Simulation summary

Calculations on WC-type NbN (P-6m2, No. 187) (at 3 gigapascals) with GGA-PBEsol (remark: doubtful) yield a c-axis Drude plasma frequency of 1.438 eV. Measurements on NbN (Fm-3m) find a plasma energy of 8.89 eV (film, Drude-Lorentz fit to a published dielectric function).